DFT results

Co1 F6 Na1 Rb2 (#71) by r2SCAN+U → isochoric heat capacity (50 K) 62 J/(mol K), isochoric heat capacity (100 K) 133 J/(mol K), isochoric heat capacity (200 K) 199 J/(mol K), isochoric heat capacity (298 K) 223 J/(mol K), isochoric heat capacity (600 K) 242 J/(mol K), isochoric heat capacity (1000 K) 247 J/(mol K)
MnSiO3 (manganese metasilicate) (#14) by r2SCAN+U → volume at 300 K 11.65 Å³/atom, density at 300 K 3.74 g/cm³, static bulk modulus 69 GPa, bulk modulus at 0 K 67 GPa, bulk modulus at 300 K 66 GPa, heat capacity at constant pressure at 300 K 86.0 J/(mol K) [lab value: volume = 11.39 Å³/atom (diffraction), density = 3.819 g/cm³ (primitive clinopyroxene), bulk modulus = 102 GPa (clinopyroxene P21/c); MnSiO3 (P-1): heat capacity = 20.66 cal/(mol K) (298 K)]